First-principles data

At the DFT-HSE06 level, Al3Ca4Si (#25) shows an electronic DOS in a window of about ±0.4 eV centered on the Fermi energy of 0.456 states/eV per atom.
At the DFT-r2SCAN level, N12NaSi6TaW2 (#189) (temperature: 300) shows a phonon thermal conductivity along the c axis at 300 K from r2SCAN Boltzmann transport calculations of 1.59 W/(m K).
At the r²SCAN+DMFT at 600 K level, bilayer strontium ruthenate (#139) shows a smaller of the magnetic-ion shares of the valence and conduction band edge states in DMFT, taken as 0 when no gap exists or a wide band sets it of 0.00 %.
According to DFT-r2SCAN, Fr2AmB2O7 (C2/c) has a V/N of 17.9 Å^3/atom.
According to DFT-r2SCAN, KCN (P1) has a computed bandgap energy of 3.44 eV.
According to r²SCAN with HSE06 band edges, vanadium substituting for Cu in CuGaSTe (#9) (in the growth regime where the defect forms most readily) has a formation energy with the Fermi level at midgap of 1.64 eV.
At the HSE06 + SOC level, holes in AuAsS (Pca21) shows a (PF/τ)_max (300 K) of 15 ×10¹⁰ W/(m K² s), a (PF/τ)_max (600 K) of 34 ×10¹⁰ W/(m K² s) and a (PF/τ)_max (900 K) of 49 ×10¹⁰ W/(m K² s).
At the r²SCAN+rVV10 level, Au (111) on top of IrF3 (0001) shows a shortest nearest-neighbor distance across the interface of 2.55 Å.
According to r²SCAN shifted to the HSE06 gap + SOC, CsBe2SbCl8 (R-3) has an absorption threshold for vertical transitions at α = 1 μm⁻¹ of 4.04 eV, a computed E_onset − Eg of 0.12 eV, an absorption threshold for vertical transitions at α = 10 μm⁻¹ of 4.04 eV, a direct-transition absorption coefficient α(589 nm) of 0.00 per μm and an ideal solar cell efficiency for a 0.5 μm thick absorber with direct absorption only of 0.0 %.
At the HISS level, H5Rb2Y (#107) shows a computed bandgap energy of 4.51 eV.
At the DFT-r2SCAN level, Al12RuY4 (#229) shows a volume-normalized absorption cross section of a small nanosphere in water (400–700 nm) of 13 μm²/μm³ and a volume-normalized absorption cross section of a small nanosphere in water (700–1350 nm) of 5.2 μm²/μm³.
Experimentally, HfN (Fm-3m) has a formation enthalpy of -369.4 kJ/mol, or -1.914 eV/atom (NaCl type). According to PET-MAD (a learned potential that was trained on r²SCAN), at its own relaxed structure and not DFT's, rock-salt HfN (Fm-3m) has an E_form of -1.88 eV per atom.
At the r²SCAN+rVV10 level, Ba6Br3IrP2 (#12) shows a hull distance of 1 meV atom⁻¹, a cohesive energy of the solid of 4.32 eV per atom, a mass density of 5.11 g/cc and an energy of formation including the spin-orbit interaction of -1.594 eV per atom.
According to DFT-r2SCAN, SrPd2Ag3 (P6/mmm) has an incompressibility of 89 GPa.
At the r²SCAN+rVV10 level, Al2SbTe4 (#126) (at 600 kelvin) shows an ω at 50% κph accumulation of 23 cm-1 and an ω at 90% κph accumulation of 96 cm-1.
At the DFT-r2SCAN level, PdCu3 (P63/mmc) shows an E_form of -0.09 eV per atom.
At the r²SCAN+rVV10 level, ClH2KS (#51) shows a closest H–S contact distance of 1.36 Å, a closest H–Cl contact distance of 2.39 Å and a closest K–Cl contact distance of 3.10 Å.
As measured, AgF2 (Pbca) has a density of 5.942 g/cm³ (293 K). At the DFT-r2SCAN level, silver(II) fluoride (#140) shows a modulus of rigidity (G) of 18.2 GPa, a Young's modulus of elasticity of 49.9 GPa, a transverse contraction ratio of 0.37, a mass density of 5.85 g/cc, a bulk modulus B of 62.5 GPa and a universal anisotropic index of 0.21.
In experiments on V (Im-3m), the work function is 4.3 eV. At the DFT-r2SCAN level, the (100) surface of V (Im-3m) shows a workfunction of 3.73 eV.
According to DFT-r2SCAN, Ag5Ba2Zn5 (#38) has a resistivity–mean free path product along the worst axis of 25.2 ×10⁻¹⁶ Ω m².
At the DFT-r2SCAN level, Hg2Y (#191) (remark: metallic, and in good metals electrons carry most of the heat) shows a B/G ratio of 2.14, a longitudinal sound velocity of 3.24 km s⁻¹, a transverse sound velocity of 1.74 km s⁻¹, an average elastic wave velocity vm of 1.94 km s⁻¹, a TD of 201 K and a minimum lattice thermal conductivity of 0.45 W/(m K).
At the DFT-r2SCAN level, MnSe4TiV (#8) (at 300 kelvin) shows a lattice thermal conductivity of 3.0 W/(m K), an isotopically pure lattice thermal conductivity of 3.0 W/(m K), a lattice thermal conductivity at a grain size of 100 nm of 2.2 W/(m K), a lattice component of thermal diffusivity of 1.6 mm²/s, a CV of 1.92 MJ/(m³ K) and a heat-capacity-weighted anharmonic linewidth-to-frequency ratio in percent of 1.7.
At the r²SCAN+rVV10 level, Ca2As (I4/mmm) shows a solar absorptivity of the opaque material of 70 %, a daylight transmittance of a 10 nm film of 62 %, a width of the energy range where the principal components of Re ε differ in sign of 0.00 eV and an average imaginary part of the interband relative permittivity (800–2500 nm) of 3.1.
According to DFT-r2SCAN, cadmium diphosphide (#33) has a hole effective mass along the b axis of 0.49 m0, a c-axis hole effective mass of 0.52 m0 and a hole effective mass along [100] of 1.4 m0.